Computed values

formula, symmetry, case, experiment, functional, cell volume per atom [A^3/atom]
hexagonal Mo₃Sb₄Te₂S₆, P6̄m2, -, -, DFT (PBEsol), 21.9
orthorhombic HfWB₄, Immm, -, -, DFT (r2SCAN), 9.2
cerium brannerite (CeTi₂O₆), -, -, CeTi2O6 (C2/c): volume 12.28 Å³/atom (diffraction), r2SCAN+rVV10, 12.3
tetragonal AlBP₂, P4̄m2, at 15 GPa, -, DFT (PBEsol), 14.2
orthorhombic BeGeF₄, Pmn2₁, -, -, DFT (PBEsol), 13.7
MgZn2O3, I-4m2, -1% biaxial strain in the (100) plane, -, DFT (PBEsol), 11.7
orthorhombic HgIBr, Cmc2₁, -, -, HSE06+D3, 34.5
rhombohedral B₆As, R3̄m, -, -, DFT (PBEsol), 9.2
triclinic RbVMoO₆, P1, -, -, DFT (r2SCAN), 14.7
Cs2(N3)Br, P4/mbm, -, -, r2SCAN+rVV10, 26.7
BeZnS2, P-4m2, -, -, DFT (r2SCAN), 16.9
Li2CAs2, I4/mmm, -, -, WC, 26.8